Calculated properties

## Na3BS3 (C2/c), neutral F interstitial, 28-atom cell, from the pure elements
r²SCAN results
defect formation energy: -1.8 eV

## VO2 (Pbca)
PBEsol+DMFT results
long-time d-shell moment in the paramagnet (maximum over sites): 0.927 Bohr magnetons
largest instantaneous d-shell magnetic moment: 1.568 Bohr magnetons
quasiparticle mass enhancement 1/Z: 5.248

## Sr3MoO6 (P21/c), Pm on Sr's site, site 2a at 0 0 0
r2SCAN with HSE06 band edges results
remark: further charges may be stable; 4f levels left out
trap level E$_{t}$ − E$_{v}$ (+/0): 3.05 eV
trap depth E$_{c}$ − E$_{t}$ (+/0): 0.65 eV

## NaLi$_{2}$YP$_{2}$ (P-3m1, no. 164)
MACE-MPA-0 (machine-learned potential) results
stiffness matrix element C44: 45.38 GPa
Poisson's ratio (Hill): 0.180
aggregate compressional wave velocity V$_{P}$: 6.141 km/s
polycrystalline transverse sound velocity: 3.836 km/s
θ$_{D}$ from elastic constants: 479.6 K

## GaH$_{2}$Br$_{5}$ (P1, no. 1)
r2SCAN+rVV10 shifted to the HSE06 gap results
principal refractive index at 589 nm (axis inclined 32° to c): 1.80
RI at 589 nm (vibration direction 25° from b): 1.83
refractive index at 589 nm in a direction 44° from the a axis: 1.96

## TaRuOsAl (F-43m, no. 216)
HSE results
calculated bandgap: 0.4 eV

## a-Sr$_{0.5}$Si$_{0.42}$Mg$_{0.08}$O$_{1.42}$
HSE results
remark: a learned potential made the glass
calculated band gap including tail states: 5.311 eV

## K3MoO3(PO4) (C2/m), electrons
HSE06 + spin-orbit coupling results
remark: The electrons are so heavy that they may hop rather than move in bands, which the calculation assumes
peak τ-scaled power factor σS²/τ at room temperature: 6.1 ×10¹⁰ W/(m K² s)
peak τ-scaled power factor σS²/τ at 600 K: 6.7 ×10¹⁰ W/(m K² s)
peak τ-scaled power factor σS²/τ at 900 K: 5.9 ×10¹⁰ W/(m K² s)

## AgZnPO$_{4}$ (P2$_{1}$/c, no. 14), silver-on-zinc antisite defect
r2SCAN with HSE06 band edges results
remark: further charges may be stable
ZPL position for electron capture by a center of charge 0: 1.64 eV
structural relaxation energy after a defect of charge 0 captures an electron: 0.98 eV
average phonon energy for electron capture in charge state 0: 63 meV
classical barrier for nonradiative electron capture in the 0 charge state: 0.11 eV
emission maximum assuming radiative electron capture by a center of charge 0: 0.65 eV
FWHM at room temperature of the luminescence from electron capture by a centre of charge 0: 0.64 eV

## Mn$_{2}$IrTe$_{6}$ (P-31m, no. 162)
r2SCAN+rVV10 results
electron occupation of the 3d subshell per manganese atom: 5.5
barycentre of the filled part of the Mn 3d band referenced to the Fermi energy: -3.49 eV
electron occupation of the 5d subshell per iridium atom: 8.1
barycentre of the filled part of the Ir 5d band referenced to the Fermi energy: -2.88 eV
electron occupation of the 5s subshell per tellurium atom: 1.9
barycentre of the filled part of the Te 5s band referenced to the Fermi energy: -11.51 eV

## Sr$_{4}$Mg$_{3}$ (I4/mmm, no. 139)
r²SCAN results
wavelength of the reflectance dip: 400 nm
reflectivity at the dip: 54 %

## Mg$_{2}$CdTeSe$_{2}$ (Cmc2$_{1}$, no. 36)
r2SCAN+rVV10 results
elastic stiffness constant C$_{11}$: 68.3 GPa
elastic stiffness constant C$_{12}$: 39.5 GPa
elastic stiffness constant C$_{13}$: 33.5 GPa
elastic stiffness constant C$_{22}$: 67.6 GPa
elastic stiffness constant C$_{23}$: 33.2 GPa
elastic stiffness constant C$_{33}$: 77.2 GPa

## AlAs (P4$_{2}$/mnm, no. 136)
GGA-PBEsol results
remark: without LO-TO splitting
ω$_{max}$(Γ): 373 cm⁻¹
measured: AlAs (zinc blende, F-43m): highest zone-centre phonon = 363 cm⁻¹ (Raman)

## HfZrO4 (Pc), Mg on Hf's site next to W on Hf's site, an ordered alloy
r²SCAN results
remark: some electrons of Mg_Hf–W_Hf(-5) may be the host's own; Mg_Hf–W_Hf(-5) may not be converged; some electrons of Mg_Hf–W_Hf(-6) may be the host's own; Mg_Hf–W_Hf(-6) may not be converged
trap level E$_{t}$ − E$_{v}$ (5-/6-): 4.77 eV

## Ag$_{2}$HgSI$_{2}$ (Cmc2$_{1}$, no. 36)
r2SCAN+rVV10 results
elastic stiffness constant C$_{44}$: 2.4 GPa
elastic stiffness constant C$_{55}$: 6.5 GPa
elastic stiffness constant C$_{66}$: 6.1 GPa

## MoSbAs (C2/m, no. 12)
PBEsol+DMFT results
long-time d-shell moment in the paramagnet (maximum over sites): 0.121 Bohr magnetons
largest instantaneous d-shell magnetic moment: 1.775 Bohr magnetons
quasiparticle mass enhancement 1/Z: 1.114

## 1T-PtS2 (P-3m1), -1.5% biaxial strain in the (10-10) plane
optB88-vdW results
lowest ω$_{opt}$(Γ) (< 0 if imaginary): 286.4 cm⁻¹

## OsPS (P2$_{1}$/c, no. 14), conduction electrons
r2SCAN + spin-orbit coupling results
remark: The undoped crystal's own electrons and holes change the coefficient by 10 μV/K or more up to 10¹⁹ per cm³ at 900 K, and the second set's often at heavier doping and lower temperature too. Those values hang on the gap, and on giving electrons and holes the same relaxation time. r2SCAN usually makes a gap too narrow. HSE06 gives these bands a gap of 1.56 eV
Seebeck coefficient at 600 K and a carrier concentration of 1e+18 cm⁻³: -665 μV/K
Seebeck coefficient at 600 K and a carrier concentration of 1e+19 cm⁻³: -468 μV/K
Seebeck coefficient at 600 K and a carrier concentration of 1e+20 cm⁻³: -278 μV/K
Seebeck coefficient at 600 K and a carrier concentration of 1e+21 cm⁻³: -127 μV/K

## BiSc$_{6}$Te$_{5}$ (C2/m, no. 12)
r2SCAN+rVV10 results
unscreened free-electron (Drude) plasma energy: 4.08 eV
minimum principal-axis bare plasma energy ħω_p,min: 3.73 eV
lowest plasmon frequency: 16.87 eV
solar-weighted absorptance of an optically thick sample: 55 %
visible light transmittance of a 10 nm film: 57 %
hyperbolic window width: 0.00 eV

## NiSb$_{2}$ (010) deposited on MgGeN$_{2}$ (010)
r2SCAN+rVV10 results
shortest interatomic distance across the interface: 2.11 Å
interface dipole potential step ΔV: 0.71 eV

## rutile GeO2 (P42/mnm)
r²SCAN results
lowest ω$_{opt}$(Γ) (< 0 if imaginary): 166.5 cm⁻¹

## C$_{7}$H$_{5}$Cl$_{2}$O$_{2}$Re (P2$_{1}$/m, no. 11)
r2SCAN+rVV10 results
elastic stiffness constant C$_{44}$: 1.9 GPa
elastic stiffness constant C$_{55}$: 10.6 GPa
elastic stiffness constant C$_{66}$: 4.9 GPa
elastic stiffness constant C$_{15}$: 4.2 GPa
elastic stiffness constant C$_{25}$: 1.0 GPa
elastic stiffness constant C$_{35}$: -3.7 GPa

## RbTmGeTe$_{3}$ (P2$_{1}$/m, no. 11)
r2SCAN+rVV10 shifted to the HSE06 gap results
principal refractive index at 589 nm (axis inclined 19° to c): 2.87
index of refraction along b at a wavelength of 589 nm: 3.34
refractive index at 589 nm in a direction 41° from the a axis: 3.24

## HfMn$_{6}$Ge$_{6}$ (P6/mmm, no. 191)
GGA-PBEsol results
bulk resistivity at room temperature: 77 uOhm cm